{"compound": "AlB2-type zirconium diboride", "method": "r2SCAN with spin–orbit coupling", "remark": "The undoped crystal's own electrons and holes change the coefficient by 10 μV/K or more up to 10²¹ per cm³ at 300 K, up to 10²¹ at 600 K and up to 10²¹ at 900 K, and the second set's often at heavier doping and lower temperature too. Those values, of which some even have their sign reversed, hang on the overlap, and on giving electrons and holes the same relaxation time. r2SCAN can close a real gap. HSE06 gives these bands no gap", "undoped conductivity over relaxation time (a, 300 K) [×10¹⁸ per Ω m s]": 430, "undoped conductivity over relaxation time (a, 600 K) [×10¹⁸ per Ω m s]": 420, "undoped conductivity over relaxation time (a, 900 K) [×10¹⁸ per Ω m s]": 420, "undoped conductivity over relaxation time (c, 300 K) [×10¹⁸ per Ω m s]": 390, "undoped conductivity over relaxation time (c, 600 K) [×10¹⁸ per Ω m s]": 390, "undoped conductivity over relaxation time (c, 900 K) [×10¹⁸ per Ω m s]": 390}
{"compound": "CaSO4", "space_group": "P6422", "system": "at 600 K", "method": "r²SCAN", "cubic forces at classical thermal displacements percent of harmonic": 19}
{"compound": "CuFeO", "space_group": "P4/nmm", "method": "r²SCAN", "permittivity at 633 nm (ε1)": -0.09, "permittivity at 633 nm (ε2)": 9.9}
{"compound": "rhombohedral boron carbide", "space_group": "R-3m", "system": "C vacancy, on the 3a site, fractional coordinates 0, 0, 0", "method": "HSE", "transition level above valence band (0/-1) [eV]": 1.59, "transition level below conduction band (0/-1) [eV]": 0.94, "transition level above valence band (-1/-2) [eV]": 2.40, "transition level below conduction band (-1/-2) [eV]": 0.13}
{"compound": "Tl6CdF8", "space_group": "R-3", "method": "r²SCAN", "field gradient Vzz (Tl) [×10²¹ V/m²]": -12.0, "field gradient's asymmetry (Tl)": 0.47, "field gradient Vzz (Cd) [×10²¹ V/m²]": 1.29, "field gradient's asymmetry (Cd)": 0.00}
{"compound": "Ta4MnFe3", "space_group": "P4/mmm", "method": "r²SCAN", "reflectance (450 nm) [%]": 55, "reflectance (550 nm) [%]": 55, "reflectance (633 nm) [%]": 55, "reflectance (650 nm) [%]": 54}
{"compound": "R-3 CaMgC2O6(10-11) grown on P21/c TaON(100)", "method": "r2SCAN+rVV10", "work of separation [J/m²]": 0.799, "shortest distance across [Å]": 2.14, "interface dipole [eV]": -2.06}
{"compound": "Hf3ZrN", "space_group": "Immm", "method": "r²SCAN", "electrons outside the atoms per formula unit": 0.02}
{"compound": "amorphous Ta72Zr28 oxide", "method": "r2SCAN+rVV10", "remark": "a learned potential made the glass", "Cahill-Pohl minimum thermal conductivity at 300 K [W/(m K)]": 0.81, "Cahill-Pohl minimum thermal conductivity at high temperature [W/(m K)]": 0.88, "longitudinal speed of sound [km/s]": 4.25, "transverse speed of sound [km/s]": 2.34}
{"compound": "Hf2N2S", "space_group": "P-3m1", "system": "S vacancy", "method": "r2SCAN with HSE06 band edges", "remark": "further charges may be stable", "unpaired electrons (charge +2)": 0.00, "unpaired electrons (charge +1)": 1, "unpaired electrons (charge 0)": 0.00}
{"compound": "Sr4PdZn3", "space_group": "Pmm2", "method": "r²SCAN", "shear modulus [GPa]": 12.8, "Young's modulus [GPa]": 33.3, "Poisson ratio": 0.30, "density [g/cm³]": 4.47, "hydrostatic bulk modulus [GPa]": 27.9, "universal anisotropy index": 1.0}
{"compound": "P-421m BaS3(100) on P-4m2 CdZnTe2(100) [zincblende (110)]", "method": "r2SCAN+rVV10 with HSE06 band edges", "valence offset (film less substrate) [eV]": -1.05, "conduction offset (film less substrate) [eV]": -0.13}
{"compound": "tetragonal perovskite SnTiO3", "expt.": "SnTiO3 (R-3): band gap 1.82 eV (powder, diffuse reflectance)", "method": "HSE", "calculated band gap [eV]": 2.13}
{"compound": "NaCl-type cadmium selenide(111)", "system": "terminated by a half-occupied layer of Se, with Cd beneath", "method": "r²SCAN", "work function [eV]": 5.69}
{"compound": "Ba4Fe3S6F4", "space_group": "Pnma", "method": "r²SCAN", "largest spin moment within a sphere [μB]": 3.55, "best other order less best altermagnet [meV per magnetic atom]": -17}
{"compound": "TbRu2B2", "space_group": "I4/mmm", "system": "under uniaxial strain of -1.5% in the [110] direction", "method": "HSEsol", "calculated band gap [eV]": 0.00}
{"compound": "CeRuSiH", "space_group": "P4/nmm", "expt.": "ordered moment 1.68 μB (for Ce, 1.5 K, neutron powder diffraction)", "method": "HSE", "density of states within about 0.4 eV of the Fermi level [states/eV per atom]": 0.274, "spin polarisation near the Fermi level [%]": 16.81, "largest spin moment on one atom [μB]": 0.895}
{"compound": "B2 MgAg(111)", "system": "terminated by a half-occupied layer of Ag, with Mg beneath", "method": "r²SCAN", "work function [eV]": 3.78}
{"compound": "Cu3As", "space_group": "Pmmn", "system": "(001) surface", "method": "r²SCAN", "surface energy [J/m2]": 0.62}
{"compound": "Cm2Tl3Pb3", "space_group": "Pmmm", "method": "r²SCAN", "net moment [μB per formula unit]": 0.00}
{"compound": "CuHg2BSe4", "space_group": "I-4", "method": "SOGGA11-X", "calculated smallest direct gap [eV]": 2.438}
{"compound": "SrNiSi", "space_group": "P213", "method": "r²SCAN", "bulk modulus [GPa]": 75}
{"compound": "UScTc2", "space_group": "P4/mmm", "method": "r²SCAN", "states at the Fermi level per eV per atom of its element (U 6d)": 0.19, "states at the Fermi level per eV per atom of its element (U 5f)": 1.65, "states at the Fermi level per eV per atom of its element (Sc 3d)": 0.36, "states at the Fermi level per eV per atom of its element (Tc 4d)": 0.36}
{"compound": "BaRh4P2", "space_group": "P42/mnm", "method": "r²SCAN", "states at the Fermi level per eV per atom of its element (Ba 5d)": 0.23, "states at the Fermi level per eV per atom of its element (Rh 4d)": 0.69, "states at the Fermi level per eV per atom of its element (P 3p)": 0.30}